First-principles data

[DD-RSH-CAM] GeO3Sr (No. 221): theoretical electronic band gap from the dielectric-dependent range-separated hybrid DD-RSH-CAM = 3.23 eV; vs expt.: band gap 2.7 eV (cubic perovskite)